According to r2SCAN+U, ScCr2F7 in C2/m, No. 12 has a lead of the best altermagnetic order over the best other of -0.1 meV per magnetic atom, a mean altermagnetic splitting of 0.001 eV and a largest altermagnetic splitting of 0.03 eV.

At the MACE-MPA-0 (machine-learned potential) level, RhCo4Ag in P-6, No. 174 (+4.5% biaxial strain in the (10-10) plane) shows an energy relative to the unstrained cell of 39.26 meV/atom and a mean in-plane stress, positive in tension of 10.39 GPa.

According to r2SCAN, HfSiS4 in I41/amd has a hole mass (harmonic mean over directions) of 0.963 m_e.

According to GW (G0W0 from PBE), tetragonal lead(II) titanate in P4mm, No. 99 has a calculated smallest direct gap of 3.817 eV.

According to r2SCAN+U, CsMnF6 in Pa-3, No. 205 has a density of 3.61 g/cm³ and an energy above competing phases of 55 meV/atom.

When LiGaO2 (Pna21) is measured, the static permittivity is 8.5 (for longitudinal-wave transducer element). At the PBE level, alpha-LiGaO2 in R-3m shows a static permittivity of 18.7.

According to PBEsol, K2O6BrCl in R3m, No. 160 has a bulk modulus of 18 GPa.

At the PBEsol level, HfNb2CN2 in P-3m1, No. 164 shows a lowest optical phonon at the zone centre (negative if imaginary) of 113.0 cm⁻¹, a resistivity from phonons at 300 K (in the basal plane) of 42.01 μΩ cm, a resistivity from phonons at 300 K (along c) of 42.14 μΩ cm, an electron-phonon coupling constant λ of 1.634 and an electrons' mean free path at 300 K of 1.961 nm.

According to PBEsol, CaCo2Se4 in Fd-3m (remark: without LO-TO splitting) has a top optical phonon of 283 cm⁻¹.

At the r2SCAN+rVV10 level, Hg2As3F in C2/c, No. 15 shows an energy of formation of -0.42 eV per atom.

Experiment gives CdSe (F-43m) a band gap of 1.7 eV (zincblende, 300 K). According to HSE06@PBE, zinc-blende cadmium(II) selenide in F-43m, No. 216 has a calculated band gap of 1.37 eV.

When Sb (R-3m) is measured, the volume is 30.20 Å³/atom (diffraction). At the r2SCAN+rVV10 level, Sb in Cmce shows a volume of 31.1 Å³ per atom.

According to r2SCAN, LaAgO2 in R-3m, No. 166 has a hole mass in the heaviest direction of 4.85 mₑ, a holes' distance to the next band at their edge of 0.13 eV, an electrons' least distance to the next band, among the states near their edge of 1.93 eV and a holes' least distance to the next band, among the states near their edge of 0.00 eV.

At the PBE+SOC level, hcp lutecium (-2% uniaxial strain along [0001]) shows a density of states within about 0.2 eV of the Fermi level of 1.521 states/eV per atom and a mean Fermi velocity of 3.389 10⁵ m/s.

According to PBEsol, CsFeUO5 in P-3m1 has a density of 5.89 g/cm³.

According to r2SCAN+rVV10, CdAs in Pbca, No. 61 has a density-of-states mass of the electrons of 0.89 mₑ, an electron mass in the lightest direction of 0.20 mₑ, an electron mass in the heaviest direction of 0.29 mₑ, an electrons' distance to the next band at their edge of 0.77 eV, a density-of-states mass of the holes of 0.77 mₑ and a hole mass in the lightest direction of 0.21 mₑ.